Calculated properties

| Formula | System | Functional | Volume [Å^3/atom] | lab value |
|---|---|---|---|---|
| rhombohedral perovskite AlLaO3 | +1% biaxial strain in the (11-20) plane | PBEsol | 10.9 | unstrained AlLaO3 (R-3c): volume = 10.85 Å³/atom (diffraction) |